Simulation summary

crystal & symmetry & theory & V/N [Å^3/atom] & lab value \\
\hline
Pd4Cu3Si & I4/mmm & r2SCAN & 13.2 & - \\
PbTiO3 & Imma & BEEF-vdW & 12.6 & PbTiO3 (P4mm): volume 12.63 Å³/atom (diffraction) \\
Ta3Au & R-3m & r2SCAN & 17.6 & Ta3Au (Pm-3n): volume 17.78 Å³/atom (diffraction) \\
cubic KNbO3 & - & r2SCAN & 12.8 & KNbO3 (P4mm): volume 12.98 Å³/atom (diffraction) \\